Computed values

formula & space group & system & measured & theory & volume [A^3/atom] \\
\hline
GaAlN2 & P-4m2, no. 115 & - & - & PET-OMat-S (machine-learned potential) & 11.2 \\
ZrPdAuAl & Imm2 & - & - & PET-OMAD-S (machine-learned potential) & 17.0 \\
L12 PdCu3 & Pm-3m, no. 221 & - & volume = 12.56 Å³/atom (diffraction) & DFT-PBEsol & 12.2 \\
ScSb & Pm-3m & - & ScSb (Fm-3m): volume = 25.14 Å³/atom (diffraction) & rSCAN & 23.7 \\
BeMgSe2 & P-4m2, no. 115 & - & - & r2SCAN+D4 & 21.3 \\
Cs8Br3Cl4F & C2/m & - & - & r2SCAN+rVV10 & 41.8 \\
K2AuCuSe2 & C2/m, no. 12 & - & - & DFT-PBEsol & 30.8 \\
MgTiRuIr & F-43m, no. 216 & -1% biaxial strain in the (111) plane & - & r2SCAN+rVV10 & 14.3 \\
LuMoO4I & C2/m & - & - & B3LYP & 19.5 \\
LiSrBi & P6_3/mmc, no. 194 & - & - & DFT-PBEsol & 28.6 \\
rock-salt terbium antimonide & - & - & volume = 29.36 Å³/atom (diffraction) & DFT (r2SCAN) & 30.0 \\
RhZn5 & Cmmm & - & - & DFT (r2SCAN) & 13.6 \\
CaRuPb2O6 & R-3, no. 148 & - & - & DFT-PBEsol & 13.5 \\
SiTe2 (silicon ditelluride) & I-42d, no. 122 & - & - & DFT (r2SCAN) & 34.6 \\
NH4PO3 & P2_12_12_1, no. 19 & - & NH4PO3 (Cmce): volume = 9.91 Å³/atom (diffraction) & r2SCAN+rVV10 & 8.9 \\
TiVPtTe6 & Cm, no. 8 & - & - & rev-vdW-DF2 & 26.4 \\
InGaBi2 & I-42d, no. 122 & - & - & DFT (r2SCAN) & 35.2 \\
Sr10Fe10O29 & Pmmm & - & - & r2SCAN+U & 11.7 \\
CaMgO2 (calcium magnesium oxide) & Pnma, no. 62 & - & - & DFT (r2SCAN) & 11.8 \\
NOBrF4 & I4cm, no. 108 & at 1 GPa & - & HSE06+D3 & 14.4 \\
Y2CuGe3 & Pmm2, no. 25 & - & - & DFT (r2SCAN) & 20.0 \\
MgDyAlPb2 & P3m1, no. 156 & - & - & HISS & 28.7 \\
monazite europium phosphate & - & - & volume = 11.57 Å³/atom (diffraction) & hybrid DFT (HSE06) & 11.9 \\
AcVO4 & I4_1/amd, no. 141 & - & - & r2SCAN+rVV10 & 16.2 \\
La5CoBi2 & Pbam, no. 55 & - & - & r2SCAN+rVV10 & 31.6 \\
CCl3F & Pnma & - & - & r2SCAN+D3(BJ)+SOC & 22.5 \\
InAl2P3 & Imm2, no. 44 & - & - & r2SCAN+rVV10 & 21.9 \\
Rb2TlInCl4 & P2/m & - & - & r2SCAN+rVV10 & 33.5 \\
BaPb3I8 & R-3m, no. 166 & - & - & r2SCAN+rVV10 & 44.4 \\
Cs2NaTbCl6 & Fm-3m, no. 225 & - & - & r2SCAN+rVV10 & 30.3 \\
Sc3CoAg2 & Cmmm, no. 65 & - & - & r2SCAN+rVV10 & 18.0 \\
CmRuCu & Imma & - & - & DFT (r2SCAN) & 17.2 \\